Calculated properties

crystal; symmetry; system; theory; remark; highest zone-center phonon [cm⁻¹]; measured
Mn2AlB2 MAB phase; -; -; MACE-MPA-0 (machine-learned potential); without LO-TO splitting; 796; -
lutetium gallium oxide (LuGaO3); R-3c; -; HSE06; without LO-TO splitting; 735; -
NaLa2TaO6; P21/c; +1.5% shear strain between [010] and [100]; r2SCAN; without LO-TO splitting; 738; -
intermetallic Y2AuZn; P4/mmm; -; PBEsol; without LO-TO splitting; 172; -
Cs2RbPF6; Fm-3m; -; LDA; without LO-TO splitting; 518; -
intermetallic RhAu; I41/amd; -; HSE06; without LO-TO splitting; 189; -
niobium molybdenum selenide (NbMo3Se8); P-6m2; -; r2SCAN+D3(BJ); without LO-TO splitting; 349; -
strontium rhodium ruthenium oxide (SrRhRuO6); P312; -; r2SCAN; without LO-TO splitting; 654; -
V8Pd; I4/mmm; at 3 GPa; PBEsol; without LO-TO splitting; 339; -
intermetallic VCu3; Pm-3m; -; optB88-vdW; without LO-TO splitting; 238; -
ZrGa2Ge; P4/mmm; -; PET-MAD-S 1.6 (machine-learned potential); "doubtful: it relaxed to a cell whose proportions differ from the given one's by over 8%; without LO-TO splitting"; 223; -
SbAs3Se6; P21/m; -; r2SCAN+rVV10; without LO-TO splitting; 264; -
Pb5CdS6; C2/m; -; LDA; without LO-TO splitting; 251; -
Rb3RhH6; Fm-3m; -; PET-OMat-S (machine-learned potential); without LO-TO splitting; 1852; -
LiLa2AuO2Te2; P-4m2; -; MACE-MPA-0 (machine-learned potential); without LO-TO splitting; 401; -
BaCuBi; P-6m2; -; PET-OMAD-S (machine-learned potential); without LO-TO splitting; 157; -
calcium platinum scandium oxide (Ca2PtScO6); P21/c; -; r2SCAN; without LO-TO splitting; 736; -
silver indium telluride (AgInTe2); R3m; -; HSE06; without LO-TO splitting; 194; AgInTe2 (I-42d): highest zone-centre phonon 168 cm⁻¹ (far-infrared reflectivity)
Y6CoBr10; P-1; -; r2SCAN+rVV10; without LO-TO splitting; 260; -
KBrCl2; R-3m; -; PET-MAD-S 1.6 (machine-learned potential); without LO-TO splitting; 269; -
Rb2Mg2PSb; P4mm; -; PBEsol; without LO-TO splitting; 294; -
hafnium zirconium arsenide (Hf2Zr2As); P-3m1; -; HSEsol; without LO-TO splitting; 260; -
LaRh2B2N; I4/mmm; -; r2SCAN; without LO-TO splitting; 1132; -
rock-salt PbSe; Fm-3m; -2.4% biaxial strain in the (110) plane; LDA; without LO-TO splitting; 86; unstrained PbSe (Fm-3m): zone-centre TO phonon 44 cm⁻¹ (300 K)
C5H8BF3N2; P21/m; -; r2SCAN+rVV10; "has imaginary modes; without LO-TO splitting"; 3295; -
calcium copper rhodium oxide (Ca2CuRh3O8); Cm; -; PBEsol+U; without LO-TO splitting; 624; -
AgAuCuNbTe4; P222; -; PBEsol; without LO-TO splitting; 244; -
cadmium mercury zinc selenide (Cd3HgZn2Se6); P3m1; -; r2SCAN; without LO-TO splitting; 228; -
zirconium vanadium boride (Zr2VB4); Immm; -; PBEsol; without LO-TO splitting; 888; -
YbSe; Pm-3m; -; HSE06; without LO-TO splitting; 68; -
magnesium gallium oxide (MgGa4O7); C2/c; -; PBEsol; without LO-TO splitting; 772; -
LiPd2Sn; Fm-3m; -; r2SCAN; without LO-TO splitting; 343; -